Within r2SCAN+rVV10, NpPbPdSe3 (P2_1/m) is found to have a distance between the nearest palladium and selenium atoms of 2.51 Å, a distance between the nearest neptunium and selenium atoms of 2.77 Å and a distance between the nearest lead and palladium atoms of 2.94 Å. Within r2SCAN, L11 PdPt is found to have a mass density of 16.58 g/cm3, a signed distance to the hull of all other phases (positive above) of -4 meV per atom, an atomization energy per atom of 4.93 eV/atom and a DOS at EF of 1.62 per eV per atom. Within LDA, VSe (P63/mmc) (remark: not the ground state) is found to have a total magnetic moment per atom of 1.30 μB/atom. AlCa2Ga3Pd4 (P-4m2) was studied in r2SCAN, where its rigidity modulus equals 23.0 GPa, its tensile modulus equals 63.8 GPa, its Poisson ratio equals 0.39, its mass density equals 6.62 g/cm3, its inverse volume compressibility equals 93.9 GPa and its universal elastic anisotropy index equals 1.8. Within SOGGA11, CaMnRuP2 (F222) is found to have a total magnetic moment per atom of 0.12 μB/atom. Within optB88-vdW, Al3Hf2Os (P6_3/mmc) (remark: doubtful: it includes the strain energy of another functional's geometry) is found to have an enthalpy of formation of -0.58 eV/atom. Within r2SCAN+SOC, valence-band holes in NASICON NaO12P3Zr2 is found to have a (S²σ/τ)_max at T = 300 K of 7.2 ×10¹⁰ W/(m K² s), a (S²σ/τ)_max at T = 600 K of 13 ×10¹⁰ W/(m K² s) and a (S²σ/τ)_max at T = 900 K of 13 ×10¹⁰ W/(m K² s). TaAlSeCl4 (C2) was studied in r2SCAN, where its ⟨dNN⟩ (Al site, 10-fold coordination) equals 3.424 Å. Na3O2S2V (Pbca) was studied in HSE06, where its calculated lowest direct bandgap equals 3.42 eV and its calculated Eg^SOC equals 3.37 eV. MgNiP (P4/nmm) was studied in r2SCAN, where its abs(CQ) for Ni equals 7.48 MHz, its highest NQR transition frequency for Ni equals 3.74 MHz, its P-site Vzz equals -2.67 ×10²¹ V/m² and its asymmetry parameter of the electric field gradient at P equals 0.00. Within HSE06, C6H6CdCl2N4 (P2_1/c) is found to have a calculated lowest direct bandgap of 4.22 eV and a calculated Eg^SOC of 4.22 eV. ThCr2Si2-type Co2Si2Sr was studied in HSE06, where its V/N equals 16.3 Å³/atom. AgCuIr4 (Amm2) (-2.4% uniaxial deformation along [010]) was studied in r2SCAN, where its density of states within about 0.2 eV of the Fermi energy equals 1.073 states/eV per atom, its elastic strain energy equals 8.573 meV per atom and its σ_uniaxial (tensile > 0) equals -8.901 GPa. B2Zr3 (P4/mbm) was studied in rev-vdW-DF2, where its V/N equals 15.0 Å³/atom. B-beta CsI3Sn (001) (a half layer of SnI2 termination above CsI, from the bulk band edges) was studied in HSE06, where its surface IP equals 4.42 eV. In the lab, CsI3Sn (Pnma) shows a surface ionisation energy of 5.63 eV (powder, He I UPS after Ar sputtering). Within r2SCAN, Cu9La2Mn3P7 (P-6) (remark: metallic, and in good metals electrons carry most of the heat) is found to have a bulk modulus divided by modulus of rigidity of 1.93, a speed of longitudinal sound waves of 5.39 km s⁻¹, a shear wave velocity of 2.98 km s⁻¹, a Debye sound velocity vD of 3.32 km s⁻¹, a Debye temp. of 403 K and a κ_min of 1.0 W/mK. NaCl-type SSc (+3.6% uniaxial deformation along [110]) was studied in TPSS, where its density of states within about 0.2 eV of the Fermi energy equals 0.516 states/eV per atom and its ⟨vF⟩ equals 7.228 10⁵ m/s. Ag3Au3Mg10 (P-62m) was studied in r2SCAN, where its imaginary part of the interband dielectric function at 0.5 eV equals 171, its imaginary part of the interband dielectric function at 0.75 eV equals 94, its imaginary part of the interband dielectric function at 1 eV equals 67, its imaginary part of the interband dielectric function at 1.25 eV equals 34, its imaginary part of the interband dielectric function at 1.5 eV equals 21 and its imaginary part of the interband dielectric function at 2 eV equals 12. Within WC, ordered Sn0.5Ge0.5As (I-42d) (remark: without LO-TO splitting) is found to have a highest phonon wavenumber at q = 0 (without LO–TO splitting) of 248 cm⁻¹. Within EAM (force field), WCo3Al2 (P4/mmm) (remark: doubtful: it relaxed to a cell whose proportions differ from the given one's by over 8%) is found to have a G_Hill of 39.15 GPa, a polycrystalline Young's modulus (Hill) of 106.1 GPa, an elastic modulus C11 of 199.7 GPa, an elastic modulus C12 of 79.70 GPa, an elastic modulus C13 of 116.5 GPa and an elastic modulus C33 of 116.7 GPa. BaSn2 (I4_1/amd) was studied in r2SCAN, where its distance between nearest tin atoms equals 2.80 Å and its distance between the nearest barium and tin atoms equals 3.75 Å. CrKP2S2Se5 (C2) was studied in r2SCAN+rVV10, where its calculated lowest direct bandgap equals 1.95 eV. Lead at the arsenic position (Pb_As) in As2BaLaNi2 (P-3m1) (substitution level 1/8) was studied in PBEsol+DMFT, where its highest long-lived on-site d-electron moment in the paramagnetic (PM) phase equals 0.159 μB and its largest equal-time local magnetic moment of any d shell equals 0.982 μB. GePd2Tb (Pnma) was studied in r2SCAN, where its 5d orbital population per Tb atom (occupied states) equals 2.0, its occupied Tb 5d band centre relative to EF equals -2.85 eV, its 4d orbital population per Pd atom (occupied states) equals 9.3, its occupied Pd 4d band centre relative to EF equals -3.55 eV, its 4s orbital population per Ge atom (occupied states) equals 1.3 and its occupied Ge 4s band centre relative to EF equals -9.45 eV.